First-principles data

- C14 FeBe2 (P63/mmc): r2SCAN with spin–orbit coupling net spin magnetization 0.96 T [experiment: saturation moment per atom = 0.6467 μB (5 K, magnetization)]
- W2Co21B6 (#225): r2SCAN with spin–orbit coupling net spin magnetization 1.01 T
- Fe4Co (C2/m): r2SCAN with spin–orbit coupling net spin magnetization 2.50 T
- Cu2F3 (#2): r2SCAN with spin–orbit coupling net spin magnetization 0.19 T